monoclinic TiZrHfS₆ (No. 8), sheet, 1 layer; r2SCAN+D3(BJ); energy of cleavage 0.4 J m⁻²
monteponite (CdO); DFT-LDA; atomic volume 13 Å³/atom; vs expt.: volume = 12.94 Å³/atom (diffraction)